Simulation summary

hcp Lu, ε_[0001] = +2%, uniaxial
functional: PBE+SOC
density of states within about 0.2 eV of the Fermi level: 1.693 states/eV per atom
mean Fermi velocity: 2.978 10⁵ m/s

NaCl-type CaSe, +2.25% strain along [001], no Poisson relaxation
functional: PBEsol
hole mass (harmonic mean over directions): 0.382 m_e
energy relative to the unstrained cell: 4.178 meV/atom
uniaxial stress, positive in tension: 2.315 GPa

T2-MgAl2C2 (space group P-3m1, no. 164), ε_[11-20] = +1%, uniaxial
functional: PET-OMat-S (machine-learned potential)
volume: 11.6 Å³/atom
expt.: unstrained MgAl2C2 (P-3m1): volume = 11.49 Å³/atom (298 K, diffraction)

TaMoO4 (space group P2/c)
functional: r2SCAN
largest atomic moment: 1.52 μB
magnetisation: 0.00 T

Os4GeSi3 (space group R3)
functional: HSE06
calculated band gap: 1.07 eV

KCo2As2 (space group I4/mmm, no. 139)
functional: r2SCAN
phonon-limited resistivity at 300 K: 23.1 μΩ cm

Ti4CN (space group Cmmm, no. 65), molybdenum-for-titanium substitution (next to 2 C and 1 N), sublattice concentration 1/16
functional: PBEsol
density of states within about 0.4 eV of the Fermi level: 0.540 states/eV per atom

Be (space group P63/mmc), at 4.5 GPa
functional: PBEsol
volume: 7.6 Å³/atom
expt.: Be (P63/mmc) at ambient pressure: volume = 8.11 Å³/atom (diffraction)

Fe3Co4Ga (space group Im-3m, no. 229), double counting: fixed, kelvin: 1200
functional: PBEsol+DMFT at 1200 K with a fixed double counting, paramagnetic
paramagnet's gap by DMFT: 0.0 eV
paramagnet's largest lasting local moment along one axis by DMFT: 2.3 μB
largest instantaneous local moment along one axis by DMFT: 2.62 μB

Tl2ZrBr6 (space group P4/mnc, no. 128)
functional: HSE06
calculated least direct gap: 3.68 eV
calculated band gap with spin-orbit coupling: 3.48 eV

K2BeS2 (space group P21/c, no. 14)
functional: HSE06
calculated band gap: 4.23 eV

LaHCl (space group P4/nmm, no. 129)
functional: r2SCAN
net magnetic moment: 0.00 μB/atom

GaAlN2 (space group P3m1, no. 156), +3% biaxial (0001) strain at constant perpendicular cell length
functional: AM05
calculated band gap: 2.46 eV

double perovskite Ca2CrSbO6
functional: r²SCAN+U
net magnetic moment: 0.30 μB/atom
expt.: saturation moment per atom = 0.235 μB (polycrystal, 2 K, magnetization)

Pt4Si (1 1 2) surface (space group P4/nmm, no. 129)
functional: r2SCAN
work function: 5.43 eV

S (space group R-3)
functional: r²SCAN+rVV10
volume: 23.1 Å³/atom
expt.: volume = 24.10 Å³/atom (diffraction)